Simulation summary

crystal	symmetry	system	method	remark	result	lab value
Ti₂AuGa	P4/mmm	-	r²SCAN	-	energy above hull 0.0 meV/atom; cohesive energy 4.42 eV/atom; states at Fermi level 0.49 per eV per atom; unenhanced Sommerfeld coefficient 4.68 mJ/(mol K²); density 9.25 g/cm³; formation energy with spin-orbit coupling -0.538 eV/atom	-
LaZrAu₂Ga₂	P6̄m2	-	r²SCAN	-	energy above hull 8 meV/atom; cohesive energy 4.48 eV/atom; states at Fermi level 0.60 per eV per atom; unenhanced Sommerfeld coefficient 8.46 mJ/(mol K²); density 10.02 g/cm³; formation energy with spin-orbit coupling -0.814 eV/atom	-
Sc₃HfN₄	Pm3̄m	-	r2SCAN, harmonic, at constant volume	-	harmonic heat capacity at 298 K by r2SCAN 150.4 J/(mol K)	-
BaCa₃Pt	I4mm	-	r2SCAN+rVV10	-	energy above hull 39 meV/atom; cohesive energy 3.45 eV/atom; states at Fermi level 0.42 per eV per atom; unenhanced Sommerfeld coefficient 4.95 mJ/(mol K²); density 3.86 g/cm³; formation energy with spin-orbit coupling -0.427 eV/atom	-
glassy Zr₀.₈₃Si₀.₁₇Ox	-	-	r2SCAN+rVV10	a learned potential made the glass	vibrational entropy at 300 K 2.16 k_B per atom; zero-point energy 74.1 meV/atom	-
CaIr₂Al₉	I4₁/amd	-	r²SCAN	-	energy above hull 54 meV/atom; cohesive energy 4.62 eV/atom; states at Fermi level 0.40 per eV per atom; unenhanced Sommerfeld coefficient 11.3 mJ/(mol K²); density 5.59 g/cm³; formation energy with spin-orbit coupling -0.560 eV/atom	-
Y3SnTe2	C2/c	-	r2SCAN+rVV10	-	energy above hull 0.0 meV/atom; cohesive energy 5.01 eV/atom; states at Fermi level 0.31 per eV per atom; unenhanced Sommerfeld coefficient 4.44 mJ/(mol K²); density 6.02 g/cm³; formation energy with spin-orbit coupling -1.422 eV/atom	-
La2In5Sn	Pbam	-	r²SCAN	-	energy above hull 1 meV/atom; cohesive energy 3.49 eV/atom; states at Fermi level 0.39 per eV per atom; unenhanced Sommerfeld coefficient 7.28 mJ/(mol K²); density 7.40 g/cm³; formation energy with spin-orbit coupling -0.603 eV/atom	-
TiAl3-type Pd3In	I4/mmm	+2.4% shear strain between [100] and [001]	PBEsol+DMFT	-	electronic heat capacity coefficient γ 2.912 mJ/(mol K²)	-
Pd₃Ni₇	C2/m	-	PBEsol+DMFT	-	electronic heat capacity coefficient γ 230.0 mJ/(mol K²)	-
Ca₂Cu₆As₅	I4/mmm	-	r²SCAN	-	energy above hull 23 meV/atom; cohesive energy 3.65 eV/atom; states at Fermi level 0.22 per eV per atom; unenhanced Sommerfeld coefficient 6.8 mJ/(mol K²); density 6.25 g/cm³	-
Sr₈P₅Se	I4̄	-	r2SCAN+rVV10	-	energy above hull 9 meV/atom; cohesive energy 4.00 eV/atom; states at Fermi level 0.59 per eV per atom; unenhanced Sommerfeld coefficient 19.6 mJ/(mol K²); density 3.94 g/cm³	-
YAg3Ga	Pmmn	-	r²SCAN	-	energy above hull 99 meV/atom; cohesive energy 3.36 eV/atom; states at Fermi level 0.37 per eV per atom; unenhanced Sommerfeld coefficient 4.40 mJ/(mol K²); density 8.17 g/cm³	-
RbErZnTe₃	Cmcm	-	r2SCAN+rVV10	-	isochoric heat capacity (50 K) 82.8 J/(mol K); isochoric heat capacity (100 K) 124.8 J/(mol K); isochoric heat capacity (200 K) 142.8 J/(mol K); isochoric heat capacity (298 K) 146.4 J/(mol K); isochoric heat capacity (600 K) 148.8 J/(mol K); isochoric heat capacity (1000 K) 149.4 J/(mol K)	-
Li₃Nb₆O₁₁	P3̄m1	-	r²SCAN	-	energy above hull 121 meV/atom; cohesive energy 6.24 eV/atom; states at Fermi level 0.04 per eV per atom; unenhanced Sommerfeld coefficient 1.8 mJ/(mol K²); density 5.38 g/cm³	-
Nb₃As₂	P4/m	-	r²SCAN	-	energy above hull 27 meV/atom; cohesive energy 5.68 eV/atom; states at Fermi level 0.55 per eV per atom; unenhanced Sommerfeld coefficient 6.45 mJ/(mol K²); density 8.25 g/cm³	-
ferroelectric orthorhombic zirconium oxide (ZrO2)	-	-	r2SCAN, quasi-harmonic to first order, at constant pressure, with the electrons' part, if any	-	heat capacity at constant pressure at 300 K by r2SCAN 57.3 J/(mol K)	ZrO2 (phase not stated): heat capacity 56.1 J/(mol K) (300 K, tabulated as constant-volume specific heat)
ScGe₂NbO₆	Amm2	-	r²SCAN	-	lowest optical phonon at the zone centre (negative if imaginary) 99.77 cm⁻¹; mean linear thermal expansion coefficient at 300 K 4.766 10⁻⁶/K; mean Grüneisen parameter at 300 K 0.533; heat capacity at constant pressure at 300 K 196.5 J/(mol K); entropy at 298.15 K 212.6 J/(mol K)	-
Sr₃Ge₅	Fdd2	-	r²SCAN	-	energy above hull 31 meV/atom; cohesive energy 3.68 eV/atom; states at Fermi level 0.19 per eV per atom; unenhanced Sommerfeld coefficient 3.60 mJ/(mol K²); density 4.81 g/cm³	-
Zr2Rh3Al9	C2/c	-	r²SCAN	-	energy above hull 0.0 meV/atom; cohesive energy 5.15 eV/atom; states at Fermi level 0.14 per eV per atom; unenhanced Sommerfeld coefficient 4.6 mJ/(mol K²); density 5.55 g/cm³	-
Cr3Si-type Mo₃Pt	-	-	GGA-PBEsol	-	lowest optical phonon at the zone centre (negative if imaginary) 93.89 cm⁻¹; mean linear thermal expansion coefficient at 300 K 6.795 10⁻⁶/K; mean Grüneisen parameter at 300 K 2.246; heat capacity at constant pressure at 300 K 98.48 J/(mol K); entropy at 298.15 K 137.36 J/(mol K)	-
SrNiN	Pnma	-	r²SCAN	-	energy above hull 0.0 meV/atom; cohesive energy 4.40 eV/atom; states at Fermi level 0.07 per eV per atom; unenhanced Sommerfeld coefficient 0.45 mJ/(mol K²); density 5.11 g/cm³	-
VRh5Zn2	I4/mmm	-	r²SCAN	-	energy above hull 33 meV/atom; cohesive energy 4.76 eV/atom; states at Fermi level 0.54 per eV per atom; unenhanced Sommerfeld coefficient 10.16 mJ/(mol K²); density 10.78 g/cm³	-
BaMoO₃	P4/mmm	-	r2SCAN+U, quasi-harmonic to first order, at constant pressure, with the electrons' part, if any	-	heat capacity at constant pressure at 300 K by r2SCAN+U 103.5 J/(mol K)	BaMoO3 (cubic perovskite, Pm-3m): heat capacity 103.4 J/(mol K) (powder, 298 K, thermal-relaxation calorimetry)